| compound | symmetry | system | theory | remark | result | experiment |
|---|---|---|---|---|---|---|
| In3GaAlP5 | Cm | at a pressure of 4 GPa | DFT-PBEsol | - | lowest zone-center optical phonon frequency (negative if imaginary) 56.42 1/cm; ε∞ (isotropic average) 10.10; orientationally averaged refractive index in the long-wavelength limit 3.178 | - |
| Li2Mg2(SO4)3 | Pbcn | O vacancy, site 8d at 0.18 0.17 0.74 | r2SCAN with HSE06 band edges | further charges may be stable | ZPL (e⁻ capture at q = +1) 6.12 eV; relaxation energy E_rel (electron capture, initial charge +1) 2.07 eV; mean phonon energy ħω for electron capture at q = +1 92 meV; lower limit of the Huang-Rhys parameter for electron capture at q = +1 22.4; classical barrier for nonradiative electron capture in the +1 charge state 1.98 eV; luminescence band maximum for radiative capture of an electron by the defect with charge +1 4.05 eV | - |
| Al3BAs3Sb | P3m1 | - | MACE-MPA-0 (machine-learned potential) | - | lowest zone-center optical phonon frequency (negative if imaginary) 52.00 1/cm | - |
| MnGa2 | P4/mmm | - | WC | - | theoretical electronic band gap 0.0 eV | - |
| PdFeOTe | P4/nmm | at 3 GPa | N12-SX | - | theoretical electronic band gap 0.0 eV | - |
| Al8PAs4Sb3 | R3m | - | PET-MAD-S 1.6 (machine-learned potential) | - | enthalpy of formation -0.4 eV atom⁻¹ | - |
| Sr3In2P4 | Pnnm | indium-on-phosphorus antisite defect, 4g site at (0.25, 0.83, 0), under growth conditions most favorable to the defect | r2SCAN+rVV10 with HSE06 band edges | - | ΔEf(q = +4) with the Fermi energy at the VBM 1.51 eV; ΔEf(q = +3) with the Fermi energy at the VBM 1.49 eV; ΔEf(q = +2) with the Fermi energy at the VBM 1.46 eV; ΔEf(q = +1) with the Fermi energy at the VBM 1.47 eV; ΔEf(q = 0) with the Fermi energy at the VBM 1.87 eV; ΔEf(q = -1) with the Fermi energy at the VBM 2.60 eV | - |
| C9H16O5 | P21 | - | r2SCAN+rVV10 | - | H–O nearest-neighbor distance 0.98 Å; C–H nearest-neighbor distance 1.09 Å; C–O nearest-neighbor distance 1.41 Å | - |
| tetragonal Rb2TeBr6 | - | - | r2SCAN+rVV10 | - | bulk modulus B 16 GPa | Rb2TeBr6 (Fm-3m): bulk modulus 15.25 GPa (powder, synchrotron X-ray diffraction to 6.8 GPa) |
| SiGeO4 | Cc | -0.8% biaxial strain in the (001) plane | DFT-PBEsol | - | lowest zone-center optical phonon frequency (negative if imaginary) 30.98 1/cm; ε∞ (isotropic average) 2.510; orientationally averaged refractive index in the long-wavelength limit 1.584 | - |
| ScIr3B2 | P6/mmm | - | DFT-PBEsol | - | enthalpy of formation -0.6 eV atom⁻¹ | - |
| RhSbO4 | P21/c | - | DFT-r2SCAN | - | effective electron mass in the b direction 0.78 mₑ; electron effective mass along an axis tilted 3 degrees from [10−1] 0.87 mₑ; electron effective mass along an axis tilted 4 degrees from [101] 1.7 mₑ | - |
| Ba5Co5O13F | Cc | - | r2SCAN+U | - | electric field gradient Vzz at F 0.68 ×10²¹ V/m²; EFG asymmetry parameter η at the F site 0.28 | - |
| YPdSi2 | Pnma | (100) surface, ending in half a plane of Pd over Y | DFT-r2SCAN | - | half the trace of the surface stress tensor (tensile positive) -0.6 N/m | - |
| La2Fe2O3S2 | I4/mmm | - | DFT-r2SCAN | - | length of lattice vector a 4.026 Å; c-axis lattice parameter 17.99 Å; D_calc 5.715 g/cm3; mean nearest-neighbour (NN) spacing 2.302 Å; minimum first-shell distance around O 2.013 Å; longest O bond length in the first coordination shell 2.366 Å | a = 4.044, c = 17.879 Å (anti-Sr2MnO2Mn2Sb2 type, tetragonal, 300 K, powder X-ray diffraction) |
| La3RuIn | P63/mmc | - | DFT-PBEsol | - | bulk modulus B 46 GPa | - |